{"compound": "C₈H₈N₂Se", "space_group": "P2₁/c, #14", "method": "r²SCAN+rVV10 shifted to the HSE06 gap", "n(0)": 1.92, "electronic part of the relative permittivity (ε_el)": 3.67, "refractive index n (λ = 589 nm)": 2.00, "birefringence Δn at long wavelengths": 0.506, "double refraction for 589 nm light": 0.617, "Abbe no.": 14}
{"compound": "Al₃LaO₆", "space_group": "C2/c, #15", "system": "Sb replacing Al", "method": "the study of a defect in HSE06 (with r²SCAN's lattice and size correction)", "HSE06 donor ionization energy [eV]": 3.71, "ionisation energy of the defect's deepest level with respect to the nearer band edge (HSE06) [eV]": 2.00}
{"compound": "V₉Te₈", "space_group": "P1, #1", "method": "r²SCAN", "conduction-band effective mass [m0]": 13.00}
{"compound": "CoSi₂(001)/Si(001) interface with 1/2 ML of Co and S substituted for Si", "system": "at a coverage of 1.69 × 10¹⁴ atoms cm⁻²", "method": "r²SCAN", "remark": "another sort of site lies lower; a lone dopant may differ; an idealized interface; this method failed its lab check", "ΔSBH for electrons (doped − undoped) [eV]": -0.03}
{"compound": "Sn₂MnBiTe₅", "space_group": "P2₁, #4", "method": "r²SCAN+rVV10", "size of the spin moment per manganese atom with spin-orbit interaction included [μ_B]": 3.92}
{"compound": "tetragonal InGaAs₂ (100) [zincblende (110)] deposited on tetragonal CuInSe₂ (110)", "method": "r²SCAN+rVV10", "work of separation [J/m²]": 1.27, "minimum distance across the interface d_min [Å]": 2.35, "interface dipole potential step ΔV [eV]": -0.313}
{"compound": "cubic RuAl (110)/hexagonal AlN (112̄0) Schottky contact, fit 2", "method": "r²SCAN+rVV10 with HSE06 band edges", "remark": "this method failed a lab check: a barrier's change between two metals on one substrate", "Φ_Bn [eV]": 3.02, "Φ_Bp [eV]": 2.62}
{"compound": "ZnAgSr₂", "space_group": "Amm2, #38", "method": "r²SCAN", "formation energy per atom [eV/atom]": -0.24}
{"compound": "PtTh₃", "space_group": "Cmcm, #63", "method": "r²SCAN", "unscreened plasma energy of the conduction electrons [eV]": 3.86, "lowest principal unscreened plasma frequency [eV]": 3.51, "lowest plasmon excitation energy [eV]": 12.99, "plasmonic figure of merit −ε′/ε″ at 633 nm": 0.65, "solar-weighted absorptance of an optically thick sample [%]": 27, "visible light transmittance of a 10 nm film [%]": 16}
{"compound": "benitoite-type BaSi₄O₉", "system": "N replacing O, Wyckoff site 6k, x = 0.4, y = 0.26, z = 0.25", "method": "HSE06", "no-phonon line energy for electron trapping by the defect in charge state 0 [eV]": 4.19, "lattice relaxation energy for electron capture by the 0 charge state [eV]": 1.45, "mean phonon energy ħω for electron capture at q = 0 [meV]": 88, "Huang–Rhys factor S (lower bound, electron capture, q = 0)": 16.5, "classical activation energy for non-radiative electron capture by a centre of charge 0 [eV]": 1.30, "PL peak position for radiative electron capture by the 0 charge state [eV]": 2.75}
{"compound": "cubic Laves phase Mg₂Gd (110) surface", "system": "top layer half a layer of Mg, then GdMg", "method": "r²SCAN", "atom-projected moment m of the Gd atoms closest to the surface [μ_B]": 7.63}
{"compound": "Li3VO4", "space_group": "P2/c", "method": "WC", "calculated bandgap energy [eV]": 2.32, "experimental value": "Li3VO4 (Pmn21): optical gap 3.87 eV (single crystal, UV-visible transmission edge)"}
{"compound": "MoSiP₃O₁₁", "space_group": "R3̄c, #167", "method": "r²SCAN+U", "elastic constant C11 [GPa]": 79.9, "elastic constant C12 [GPa]": 13.3, "elastic constant C13 [GPa]": 26.7, "elastic constant C33 [GPa]": 143, "elastic constant C44 [GPa]": 25.2, "elastic constant C14 [GPa]": -4.6}
{"compound": "magnesium sulfide", "space_group": "R3m, #160", "system": "calculated at 300 K", "method": "r²SCAN", "frequency ω at which the normalized cumulative κ_L reaches 50% [cm^-1]": 96, "frequency ω at which the normalized cumulative κ_L reaches 90% [cm^-1]": 180}
{"compound": "Fm-3m PtSn2(110) on Cmcm V2B3(010)", "method": "r²SCAN+rVV10", "work of separation [J/m²]": 3.14, "minimum distance across the interface d_min [Å]": 2.34, "Φ(film) − Φ(substrate) [eV]": 0.43}
{"compound": "NiMgSi", "space_group": "Pnma, #62", "method": "r²SCAN", "elastic constant C44 [GPa]": 55.7, "elastic constant C55 [GPa]": 66.4, "elastic constant C66 [GPa]": 47.1}
{"compound": "amorphous HfZrAlOxNy (Hf:Zr:Al = 46:36:18, O:N = 87:13)", "method": "r²SCAN+rVV10", "remark": "a learned potential made the glass", "constant-volume specific heat (harmonic approximation, 100 K) [J/g·K]": 0.136, "constant-volume specific heat (harmonic approximation, 150 K) [J/g·K]": 0.210, "constant-volume specific heat (harmonic approximation, 200 K) [J/g·K]": 0.270, "constant-volume specific heat (harmonic approximation, 250 K) [J/g·K]": 0.315, "constant-volume specific heat (harmonic approximation, 300 K) [J/g·K]": 0.348, "constant-volume specific heat (harmonic approximation, 400 K) [J/g·K]": 0.391}
{"compound": "magnesium silicon nitride", "space_group": "Cm, #8", "system": "using the MgGeN₂ cell parameters", "method": "PBEsol", "bulk modulus B [GPa]": 113, "experimental value": "unstrained MgSiN2 (Pna21): bulk modulus 184 GPa (powder)"}
{"compound": "TlPb3Br7", "space_group": "C2/m", "method": "r²SCAN+rVV10", "conduction-band effective mass [m0]": 0.57}
{"compound": "Sr₄Sb₂Se", "space_group": "Cc, #9", "method": "r²SCAN+rVV10", "formation energy per atom [eV/atom]": -1.57}
{"compound": "BaAl4O7", "space_group": "Pnma", "system": "O vacancy, site 8d at 0.11 0.61 0.65", "method": "DD-RSH-CAM", "remark": "further charges may be stable", "E(2+/0) - E_VBM [eV]": 5.65, "E_CBM - E(2+/0) [eV]": 2.71}
{"compound": "Gd2Mo2C3", "space_group": "C2/m", "method": "r²SCAN", "largest on-site spin moment (sphere-integrated) [μ_B]": 6.96}
{"compound": "Zn₂OS", "space_group": "I4̄2d, #122", "system": "O vacancy defect", "method": "r²SCAN with HSE06 band edges", "remark": "further charges may be stable", "E(2+/0) - E_VBM [eV]": 1.38, "E_CBM - E(2+/0) [eV]": 1.18}
{"compound": "Cu₄MgGa₂Al₂O₂₀As₄", "space_group": "P1, #1", "method": "r²SCAN+U", "n(Cu 3d) per atom summed over filled states": 9.5, "mean energy of the filled copper 3d states measured from the Fermi level [eV]": -3.28, "n(Ga 4s) per atom summed over filled states": 0.5, "mean energy of the filled gallium 4s states measured from the Fermi level [eV]": -8.44, "n(Ga 4p) per atom summed over filled states": 0.8, "mean energy of the filled gallium 4p states measured from the Fermi level [eV]": -6.18}